With PET-OMat-S (machine-learned potential), we obtain for α-IrV (No. 65) an atomic volume of 13.8 Å³/atom. Experimentally, it has a volume of 13.67 Å³/atom (diffraction).
Calculations on Pnma CaSc2O4(001) grown on P4_2/mnm MnF2(100) with r2SCAN+rVV10 yield a work of interfacial separation of 1.02 J/m2, a shortest film–substrate distance of 2.04 Å and an interfacial dipole of -1.13 eV.